Computed values

Experimentally, unstrained KTlO (C2/m) has a volume of 23.41 Å³/atom (diffraction). At the r²SCAN level, KTlO [C2/m, No. 12] (+1.6% uniaxial strain along [100]) shows a volume per atom of 23.7 Å^3/atom.
Experiment gives Cs2MoCl6 (Fm-3m) a volume of 29.58 Å³/atom (293 K, diffraction). According to r2SCAN+U+rVV10, Cs2MoCl6 [Fm-3m, No. 225] has a volume per atom of 29.4 Å^3/atom.
According to GGA-PBEsol, BaCa3S4 [Cmmm, No. 65] has a volume per atom of 24.8 Å^3/atom.
According to r²SCAN, La2Zn3Ga2 [C2/m] has a volume per atom of 21.5 Å^3/atom.
At the r²SCAN level, Ti2Sn3O10 [P21, No. 4] shows a volume per atom of 11.4 Å^3/atom.
According to MACE-MPA-0 (machine-learned potential), SrHg2O3 [Immm, No. 71] has a volume per atom of 16.5 Å^3/atom.
At the r²SCAN level, Na2CrZr2Se6 [C2/m, No. 12] shows a volume per atom of 24.5 Å^3/atom.
Measurements on NaSi (C2/c) find a volume of 24.23 Å³/atom (293 K, diffraction). According to r2SCAN+D4, NaSi [P3m1, No. 156] has a volume per atom of 25.6 Å^3/atom.
According to GGA-PBEsol, Ba4SO3 [P-43m] has a volume per atom of 28.4 Å^3/atom.
At the GGA-PBEsol level, PdPt7Si4 [I-42m] shows a volume per atom of 15.3 Å^3/atom.
According to HSE, Ca2Zn [I4/mcm] has a volume per atom of 32.1 Å^3/atom.
In experiments on ScPd2Ga (Fm-3m), the volume is 15.97 Å³/atom (diffraction). According to r²SCAN, ScPd2Ga [P63/mmc, No. 194] has a volume per atom of 17.0 Å^3/atom.